First-principles data

LaYb3H9 (space group No. 156) by r²SCAN → average volume per atom 11.8 Å3/atom
EuBi3O4Cl4 (space group No. 25) by r²SCAN+rVV10 → m(Eu) 6.02 μB
Ba5AuAg4 (space group No. 123) by HSE → theoretical E_g 0.00 eV
Li2IrSe6 (space group No. 14), without spin polarization by r²SCAN → ρ 6.17 g/cm3, cohesive energy 3.43 eV atom⁻¹, DOS at E_F 0.334 per eV per atom
ordered Ga0.875Al0.125P (space group No. 216), interstitial hydrogen, growth conditions giving the lowest defect formation energy by r²SCAN with HSE06 band edges → energy of formation for net charge +1 with the electron chemical potential at the VBM 1.06 eV, energy of formation for net charge -1 with the electron chemical potential at the VBM 3.48 eV
TiRhZn2 (space group No. 216) by r²SCAN → orbital-resolved DOS at E_F for Ti 3d (eV⁻¹ per Ti atom) 1.89, orbital-resolved DOS at E_F for Rh 4d (eV⁻¹ per Rh atom) 0.40, orbital-resolved DOS at E_F for Zn 3d (eV⁻¹ per Zn atom) 0.024
PtTeSe (space group P-3m1) by rev-vdW-DF2 → near-Fermi-level density of states (DOS, window half-width ≈ 0.4 eV) 0.374 states/eV per atom
CsTiVF6 (space group No. 74) by r²SCAN+U → net magnetization 0.31 T
Ti2Mo4Ge3C3 (space group C2/c) by r²SCAN → orbital-resolved DOS at E_F for Ti 3d (eV⁻¹ per Ti atom) 0.67, orbital-resolved DOS at E_F for Mo 4d (eV⁻¹ per Mo atom) 0.99, orbital-resolved DOS at E_F for Ge 4s (eV⁻¹ per Ge atom) 0.029, orbital-resolved DOS at E_F for Ge 4p (eV⁻¹ per Ge atom) 0.27, orbital-resolved DOS at E_F for C 2p (eV⁻¹ per C atom) 0.11
a-HfNbOx (Hf:Nb = 70:30) by r²SCAN+rVV10 (remark: a learned potential made the glass) → Cahill-Watson-Pohl minimum thermal conductivity at T = 300 K 0.92 W/mK, Cahill-Pohl lower limit to the thermal conductivity at high T 1.0 W/mK, longitudinal sound velocity v_l 4.88 km s⁻¹, transverse sound velocity v_t 2.53 km s⁻¹
MnSbSe4 (space group No. 12) by r²SCAN+rVV10 → density of states at the Fermi level with spin-orbit coupling 0.27 per eV per atom
alpha-Bi2Se3 by optB86b-vdW, Reuss's bound, as under hydrostatic pressure → bulk modulus B 32 GPa [measured: bulk modulus 32.9 GPa (powder, equation-of-state fit)]
fcc Cu by r²SCANh → elastic modulus C11 189 GPa, elastic modulus C12 138 GPa, elastic modulus C13 138 GPa [measured: C11 168.3 GPa (fcc), C12 123 GPa (fcc, single crystal, 298 K)]
Ca2SnS4 (space group No. 65), T = 300 K by r²SCAN+rVV10 → 3rd-order/2nd-order force ratio in percent for thermal displacements with classical statistics 20, four-phonon share of heat-carrying phonon scattering in per cent 6, percentage of lattice thermal conductivity from wave-like tunnelling 3
TaNi2Zn (space group No. 123) by r²SCAN → Ni NQCC (absolute value) 4.13 MHz, Ni NQR frequency ν_NQR (highest line) 2.06 MHz, V_zz at the Zn nucleus 0.05 ×10²¹ V/m², EFG asymmetry parameter η at the Zn site 0.00, Zn NQCC (absolute value) 0.144 MHz, Zn NQR frequency ν_NQR (highest line) 0.043 MHz
B4C (space group No. 8), vanadium incorporated on the boron sublattice by r²SCAN, against HSE06's band edges → donor CTL below the CB minimum 1.96 eV, E_A − E_V 3.06 eV, min(E_T − E_V, E_C − E_T) for the deepest defect level 1.84 eV